HSE06 predicts that PbHfCl6 (P-31c) has a calculated monolayer energy gap of 5.12 eV.
r2SCAN+U predicts that K2CuPu3O12 (P-1, triclinic) has an absolute value of eQV_zz/h at the copper nucleus of 52.2 MHz and a highest nuclear quadrupole resonance frequency of copper of 26.3 MHz.
r2SCAN gives Li2InRhO4 (P2/m, monoclinic) a formation energy from the elements of -1.66 eV atom⁻¹.
r2SCAN+rVV10 predicts that Fm-3m ZrO2(111), distorted by relaxation, on Fm-3m TaN(100) (remark: this method missed its lab check) has a film material's bulk static relative permittivity normal to the interface of 37.8 and a bulk-crystal electronic permittivity of the film material in the film's out-of-plane direction of 5.33.
r2SCAN predicts that Pd3Pt3In (P6_3/m, hexagonal) has an EFG tensor eigenvalue Vzz for Pd of 2.78 ×10²¹ V/m², an asymmetry parameter η of the Pd EFG tensor of 0.44, an absolute value of eQV_zz/h at the palladium nucleus of 44.4 MHz, a highest nuclear quadrupole resonance frequency of palladium of 12.9 MHz, an EFG tensor eigenvalue Vzz for In of 3.95 ×10²¹ V/m² and an asymmetry parameter η of the In EFG tensor of 0.00.
MACE-MPA-0 (machine-learned potential) predicts that In2Al2P3Sb (R3m) (-3% biaxial strain in the (11-20) plane) has a cell volume per atom of 24.6 Å³/atom.
r2SCAN+rVV10 predicts that a (101)-oriented surface of Ag2BeGeTe4 (I-4, tetragonal) has a specific surface energy of 0.45 J/m².
r2SCAN+rVV10 predicts that Cs2Sn(NH2)6 (P-3, trigonal) has an EFG tensor eigenvalue Vzz for Cs of 6.67 ×10²¹ V/m², an asymmetry parameter η of the Cs EFG tensor of 0.00, an absolute value of eQV_zz/h at the cesium nucleus of 0.553 MHz, a highest nuclear quadrupole resonance frequency of cesium of 0.119 MHz, an EFG tensor eigenvalue Vzz for Sn of -1.15 ×10²¹ V/m² and an asymmetry parameter η of the Sn EFG tensor of 0.00.
r2SCAN-L predicts that P-site Te (Te_P) in V5P3 (P6_3/mcm, hexagonal) (1-in-12 replacement) (remark: doubtful: it includes the strain energy of another functional's geometry) has a ΔE_sub of 3.62 eV.
PBEsol predicts that Cd2Fe3Si (R-3m, rhombohedral) has a magnetization M of 0.97 Bohr magnetons per atom.
HSE06 with spin–orbit coupling gives electron transport in Na5CuO2S (P4/mmm, tetragonal) a thermopower S with 1e+18 carriers/cm³ at 600 K of -522 μV K⁻¹, a thermopower S with 1e+19 carriers/cm³ at 600 K of -326 μV K⁻¹, a thermopower S with 1e+20 carriers/cm³ at 600 K of -155 μV K⁻¹ and a thermopower S with 1e+21 carriers/cm³ at 600 K of -86 μV K⁻¹.
r2SCAN predicts that Ho2Mo2C3 (C2/m, monoclinic) has an absorptive part ε2 of the interband dielectric function averaged from 800 to 2500 nm of 27.
HSE06 gives Tl2CrBr4 (I4/mmm, tetragonal) a magnitude of the largest Cr magnetic moment within atomic spheres of 3.58 μB.
r2SCANh predicts that Ca2N (R-3m) has an a of 3.593 Å and a unit-cell edge length c of 19.336 Å. In the lab, Ca2N (R-3m) shows a = 3.62 Å.
r2SCAN predicts that CsCo2S2 (I4/mmm, tetragonal) has a real relative permittivity (n² − k²) at 633 nm of 7.8 and an imaginary part of the dielectric function at 633 nm of 3.6.
r2SCAN predicts that TbCuW2O8 (P-1, triclinic) has a single-crystal elastic constant C44 of 49.8 GPa, a single-crystal elastic constant C55 of 55.1 GPa, a single-crystal elastic constant C66 of 57.6 GPa, a single-crystal elastic constant C14 of -3.0 GPa, a single-crystal elastic constant C15 of 15.9 GPa and a single-crystal elastic constant C16 of -0.3 GPa.